DFT results

Experiment gives CuGaS2 (I-42d) a thermal conductivity of 9.3 W/(m K) (295 K). We ran Boltzmann equation in PBEsol on chalcopyrite CuGaS2 (space group I-42d) (temperature: 300) and found that its average lattice thermal conductivity at 300 K from the Boltzmann transport equation (PBEsol) is 14.94 W/(m·K), its phonon thermal conductivity κph in the direction where it is lowest, from the Boltzmann equation with the PBEsol functional at 300 K is 14.56 W/(m·K), its PBEsol-BTE phonon thermal conductivity anisotropy factor (maximum/minimum) at T = 300 K is 1.08, its phonon ⟨Γ/ω⟩ at 300 K (PBEsol, BTE) is 1.88 % and its relative contribution of phonon coherences to the lattice thermal conductivity at 300 K (BTE, PBEsol) is 1.13 %.